Calculated properties

PBEsol run on hexagonal Al4SiC4, -1% biaxial strain in the (0001) plane finished: calculated band gap = 0.99 eV; vs lab value: unstrained Al4SiC4 (hexagonal wurtzite-type Al4SiC4, P63mc): band gap = 2.5 eV (phase modulated spectroscopic ellipsometry)
HSE06+D3(BJ) run on Pt3SeS3Te2 in P3m1, P3m1 order with 67% unlike pairs finished: calculated band gap = 0.00 eV
r2SCAN+rVV10 run on BiRuLaO6 in P312, no. 149 finished: calculated band gap = 0.82 eV
r2SCAN0 run on Al4CdAs4S in R3m, no. 160, +1.5% biaxial strain in the (0001) plane, other dimensions held finished: calculated band gap = 3.22 eV
HSE06 run on Zr4CN in Cmmm, no. 65, -1% biaxial strain in the (010) plane finished: calculated band gap = 0.00 eV
HSE06 run on PbCr2MnSe6 in R3, no. 146 finished: calculated band gap = 0.00 eV
HSE06 run on GaZnYLa in Imm2, no. 44 finished: calculated band gap = 0.00 eV
HSE06 run on Ba2MnP2O8 in C2/m, -1.6% biaxial strain in the (001) plane finished: calculated band gap = 3.45 eV
HSE06 run on GdNaGe38Se8S32 in P-1, no. 2 finished: calculated band gap = 0.77 eV
r2SCAN+rVV10 run on Sr3Sb4S9 in Pna2_1, no. 33 finished: calculated band gap = 1.31 eV
HSE06 run on La2AuSi3 in P-6m2 finished: calculated band gap = 0.00 eV
HSE06 run on ordered Cs0.75K0.25Te in Immm, no. 71 finished: calculated band gap = 1.18 eV